Simulation summary

- CuInSe2 (R-3m): PBEsol (remark: without LO-TO splitting) highest zone-center phonon 323 cm-1 [experiment: CuInSe2 (I-42d): highest zone-centre phonon = 212 cm⁻¹ (unpolarised far-infrared reflectivity)]
- CsK3H4 (Pm-3m): LDA formation energy -0.28 eV/atom
- LiCaFe4P4 (Cmmm): r2SCAN density 4.76 g/cm³, energy above competing phases 53 meV/atom, cohesive energy 4.18 eV/atom, states at Fermi level 0.39 per eV per atom
- Cs2Co2O5 (C2/m): r2SCAN+U energy above competing phases 67 meV/atom
- A15 V3Si (Pm-3n): PBE density of states within about 0.2 eV of the Fermi level 1.519 states/eV per atom
- Lu6MnGe2 (P-62m): r2SCAN density 9.72 g/cm³, energy above competing phases 38 meV/atom, cohesive energy 4.61 eV/atom, states at Fermi level 0.37 per eV per atom
- AgNiF3 (Cmcm): spin-polarised G₀W₀@HSE06 (with PBE+U's spin-orbit coupling added) splitting of the conduction edge between the spins by G0W0 from HSE06 with spin-orbit coupling 0.00 eV, band gap by G0W0 from HSE06 with spin-orbit coupling 5.26 eV, margin from the conduction edge up to the lowest empty d level by G0W0 from HSE06 with spin-orbit coupling 2.27 eV
- In3GaO6 (R32): MACE-MPA-0 (machine-learned potential) formation energy -1.77 eV/atom
- Ag2CuIn (I-4m2): PBEsol bulk modulus 113 GPa
- hcp Cd (P63/mmc), +1.5% biaxial strain in the (10-10) plane: r2SCAN calculated band gap 0.00 eV [experiment: unstrained Cd (P63/mmc): band gap = 0 eV (a metal, no gap)]
- Ca3SbN (P63/mmc): r2SCAN, without spin-orbit coupling, averaged at 300 K mean hole mass 0.34 mₑ
- cubic BaSnO3 (Pm-3m): r2SCAN+rVV10 formation energy -2.56 eV/atom
- CaNiC2 (P4/mmm): r2SCAN volume 15.9 Å³/atom
- Li3Mo2N4 (R-3m): r2SCAN magnetic moment 0.00 μB/atom
- rock-salt CsF (Fm-3m): PBE density 4.40 g/cm³, energy above competing phases -1258 meV/atom, cohesive energy 3.57 eV/atom [experiment: density = 4.5 g/cm³ (B1), cohesive energy = 688 kJ/mol (atomization energy of the solid)]
- In2PAs on AlSb at −1% strain, anion first: r2SCAN (remark: positive if it keeps its carrier in the second material) valence band offset 0.329 eV, conduction band offset -1.18 eV
- AlB2-type ScB2, -1.6% biaxial strain in the (10-10) plane: CHGNet 0.3.0 (machine-learned potential) lowest optical phonon at the zone centre (negative if imaginary) 299.0 cm⁻¹
- BaCd2P2 (P-3m1), temperature: 300: Boltzmann equation in PET-MAD, on a structure that the potential relaxed and DFT didn't mean lattice thermal conductivity at 300 K by the Boltzmann equation in a learned potential 5.60 W/(m K), lattice thermal conductivity in its best direction at 300 K by the Boltzmann equation in a learned potential 5.97 W/(m K), lattice thermal conductivity in its worst direction at 300 K by the Boltzmann equation in a learned potential 4.85 W/(m K), ratio of the best direction's lattice thermal conductivity to the worst's at 300 K by the Boltzmann equation in a learned potential 1.23, mean lattice thermal conductivity with one isotope of each element at 300 K by the Boltzmann equation in a learned potential 5.85 W/(m K), mean width of the phonons, as a share of their frequency, at 300 K by the Boltzmann equation in a learned potential 1.1 %
- Li2SbBr4 (I4/mmm): PBE magnetic moment 0.00 μB/atom
- NbZn (P4/mmm): PET-MAD-S 1.6 (machine-learned potential) volume 15.8 Å³/atom
- AgYTe2 (P3m1): r2SCAN+rVV10 density 5.99 g/cm³, energy above competing phases 31 meV/atom, cohesive energy 4.18 eV/atom [experiment: density = 6.6 g/cm³ (trigonal, CuScS2 type, X-ray)]
- KPtAs (P21/c), no spin: r2SCAN density 6.58 g/cm³, cohesive energy 3.78 eV/atom, states at Fermi level 0.22 per eV per atom
- BaGa2GeSe6 (P1): r2SCAN+rVV10 density 5.15 g/cm³, energy above competing phases -6 meV/atom, cohesive energy 3.84 eV/atom [experiment: BaGa2GeSe6 (trigonal, R3): density = 5.201 g/cm³ (X-ray density)]
- YbFe4Ge2 (P42/mnm): r2SCAN volume 15.2 Å³/atom [experiment: volume = 14.47 Å³/atom (diffraction)]
- L12 Pt3Zn (Pm-3m): PBEsol resistivity at 300 K 13.5 μΩ cm
- BaAg2S2 (P-3m1): HSE06 volume 24.2 Å³/atom [experiment: volume = 23.97 Å³/atom (diffraction)]
- ZrRuSb (F-43m): r2SCAN, from the Fermi surface mean plasma frequency 4.12 eV
- LiNiO2 (Pmmn): r2SCAN+U density 4.86 g/cm³, energy above competing phases 8 meV/atom [experiment: LiNiO2 (R-3m): density = 4.8 g/cm³]
- ScBe2Si2 (I4/mmm): r2SCAN density 2.91 g/cm³, cohesive energy 4.44 eV/atom, states at Fermi level 0.34 per eV per atom
- Cs2Pd2TeSe4 (Fmmm): r2SCAN formation energy -0.70 eV/atom
- Ir2PtNiSi4 (Pm), -1.6% biaxial strain in the (100) plane: PBE lattice constant a 5.439 Å, lattice constant b 3.463 Å, lattice constant c 5.952 Å, density 11.12 g/cm³, mean distance to the nearest neighbour 2.381 Å, shortest distance from Ir to its first shell of neighbours 2.371 Å
- Ca2P2Se6 (P21/c): r2SCAN density 4.04 g/cm³, energy above competing phases -83 meV/atom, cohesive energy 3.67 eV/atom